Calculations on LaFeSi (No. 129) with DFT (r2SCAN) yield a PDOS(EF) of lanthanum 5d orbitals per eV per atom of La of 0.91, a PDOS(EF) of lanthanum 4f orbitals per eV per atom of La of 0.080, a PDOS(EF) of iron 3d orbitals per eV per atom of Fe of 0.91 and a PDOS(EF) of silicon 3p orbitals per eV per atom of Si of 0.12.

With a hybrid's calculation of manganese's light (HSE06 ΔSCF on r2SCAN+U's structure, scaled to measurement), we obtain for CaO (calcium oxide) an emission energy Eem of Mn²⁺ of 2.101 eV.

Calculations on Na2BaTiO4 (I-42m) with DFT (r2SCAN) yield an average vibrational frequency of the sodium atoms of 225 cm^-1, an average vibrational frequency of the barium atoms of 90 cm^-1, an average vibrational frequency of the titanium atoms of 376 cm^-1 and an average vibrational frequency of the oxygen atoms of 378 cm^-1.

With DFT (r2SCAN), we obtain for Cu5Si (pentacopper silicide) (No. 65) an average Bader volume of Cu of 11.3 Å3 and an average Bader volume of Si of 13.0 Å3.

Calculations on K4Np3VTe8 (No. 166) with r2SCAN+rVV10 yield an electronic density of states N(EF) with SO coupling of 0.33 per eV per atom.

Calculations on the Sr2CoO4 (101) surface (No. 139) (outermost layer a half layer of O, subsurface Sr) with DFT (r2SCAN) yield a mean in-plane tensile surface stress of 1.1 N/m.

With r2SCAN+SOC, we obtain for Hf4GaPb (No. 97) an electronic DOS in a window of about ±0.2 eV centered on the Fermi energy of 0.559 states/eV per atom.

Calculations on a hexagonal V2AlC (10-10)/TiO2 (110) [P42/mnm] stack with r2SCAN+rVV10 yield a minimum interfacial distance of 1.87 Å and an interface dipole potential step ΔV of -0.736 eV.

With DFT (r2SCAN), we obtain for Cu4HfSe4 (No. 121) a position of the strongest Raman peak of 251 cm^-1, an area fraction of the most intense Raman line in per cent of 41, a scattering efficiency of the strongest Raman line of 4300 ×10⁻⁹ per cm per sr, a differential Raman cross section per unit volume summed over all lines of 10000 ×10⁻⁹ per cm per sr and an average ion-clamped dielectric constant of 8.20.

With r2SCAN+rVV10, we obtain for MgO (001) covered by Cu (001) an interface distance d_int of 2.56 Å.

With DFT-PBEsol, we obtain for Cs2AuBi (Cmcm) (remark: doubtful) a mean electronic dielectric constant ε∞ of 8.316 and a mean long-wavelength refractive index of 2.884.

With r2SCAN+U, we obtain for MgMnP4O12 (No. 15) a 11 component of the elastic stiffness tensor in Voigt notation of 87.0 GPa, a 12 component of the elastic stiffness tensor in Voigt notation of 34.5 GPa, a 13 component of the elastic stiffness tensor in Voigt notation of 39.0 GPa, a 22 component of the elastic stiffness tensor in Voigt notation of 134 GPa, a 23 component of the elastic stiffness tensor in Voigt notation of 61.9 GPa and a 33 component of the elastic stiffness tensor in Voigt notation of 111 GPa.

Calculations on CoB (cobalt monoboride) (No. 63) with HISS yield a lowest Γ-point phonon frequency excluding acoustic modes (imaginary reported as negative) of 150.3 cm^-1.

Calculations on Ca2Ni4AsP3 (P-4m2) with DFT (r2SCAN) yield a ρλ along the worst axis of 19.7 ×10⁻¹⁶ Ω m².

Calculations on VIr (No. 63) with DFT (r2SCAN) yield an ε′(633 nm) of 16 and an Im(ε) at 633 nm of 45.

With SCAN+rVV10, we obtain for SiGeS2Se2 (C2/m) (1 + 1 superlattice) a CBM effective mass of 0.81 m_0.

Calculations on PdTe2O6F2 (No. 147) with rev-vdW-DF2 yield a cell volume per atom of 14 Å³/atom.

With DFT (r2SCAN), we obtain for the TaNbO5 (110) surface (No. 109) a surface energy σ of 1.2 J m-2.

With DFT (r2SCAN), we obtain for ordered Hf0.5Ti1.5C (No. 164) an average net Bader charge per Hf atom of 0.84 e, an average net Bader charge per Ti atom of 1.15 e and an average net Bader charge per C atom of -2.15 e.

With r2SCAN+rVV10 shifted to the HSE06 gap, we obtain for C4H5LiO6 (lithium hydrogen tartrate) (No. 4) a real part of the refractive index for E ∥ b at 589 nm of 1.51, a refractive index n for 589 nm light polarised at 49° to the c axis of 1.56 and a real part of the refractive index at 589 nm with the electric field 31° off the a axis of 1.64.

Calculations on SrAg5Se4 (Immm) with DFT (r2SCAN) yield a calculated Eg of 0.0 eV.

Calculations on a tetragonal TaAs (103)/cubic Gd2O3 (110) stack with r2SCAN+rVV10 (remark: this method failed a lab check: work of separation) yield a separation work of 1.29 J m-2.

With r2SCAN+U, we obtain for Ti2VO5 (Cmcm) a 11 component of the elastic stiffness tensor in Voigt notation of 334 GPa, a 12 component of the elastic stiffness tensor in Voigt notation of 166 GPa, a 13 component of the elastic stiffness tensor in Voigt notation of 125 GPa, a 22 component of the elastic stiffness tensor in Voigt notation of 299 GPa, a 23 component of the elastic stiffness tensor in Voigt notation of 117 GPa and a 33 component of the elastic stiffness tensor in Voigt notation of 280 GPa.

Calculations on Na2AuSn3 (No. 194) with DFT (r2SCAN) yield an interband imaginary permittivity ε″ at 3 eV of 19 and an interband imaginary permittivity ε″ at 5 eV of 4.5.

Calculations on Sc4Sb2PSe (No. 10) with DFT (r2SCAN) yield a cell volume per atom of 22 Å³/atom.

Calculations on CrB4 (chromium tetraboride) (No. 71) ((001) in-plane biaxial strain of +0.8%) with DFT (r2SCAN) yield a lattice constant a of 2.872 Å, a unit-cell edge length b of 4.770 Å, a c lattice constant of 5.453 Å, a theoretical density of 4.235 g/cm^3, an average distance from each atom to its closest neighbor of 1.798 Å and a minimum distance from B to its nearest neighbors of 1.726 Å. Measurements on CrB4 (Immm) find a = 2.872, b = 4.748, c = 5.486 Å (293 K, diffraction, on the paper's own axes). Measurements on unstrained CrB4 (Pnnm) find a density of 4.25 g/cm³ (theoretical density).

With DFT (r2SCAN), we obtain for Ca2Pd4AlSn3 (No. 115) an electronic density of states N(EF) with SO coupling of 0.51 per eV per atom.

Calculations on an orthorhombic Nb2B3 (010)/rhombohedral BaSiF6 (10-10) stack with r2SCAN+rVV10 (remark: this method failed a lab check: work of separation) yield a separation work of 0.542 J m-2.

With HSE06+BSE, we obtain for Zn3TaVO8 (No. 36) an EB of the lowest-lying direct exciton of 1.110 eV, a first bright exciton energy EX of 4.013 eV and a RI at 589 nm (incl. excitons) of 2.132.

Calculations on Mg3Rh2Pd (No. 65) with DFT (r2SCAN) yield a distance between the nearest magnesium and rhodium atoms of 2.67 Å and a distance between the nearest magnesium and palladium atoms of 2.69 Å.

Calculations on F-43m AlSb(110) on Im-3 CoSb3(110) with r2SCAN+rVV10 with HSE06 band edges yield a valence band offset of AlSb with respect to CoSb3 of -0.52 eV.

With hybrid DFT (HSE06), we obtain for the complex formed by a Ta substitutional on Hf and an Al substitutional on Zr in ordered Hf0.5Zr0.5O2 (No. 7) (alloy with ordered site occupancy) (remark: the host may rearrange around Al_Zr–Ta_Hf(+2); shallow levels aren't counted) a most positive stable net charge of 2 e.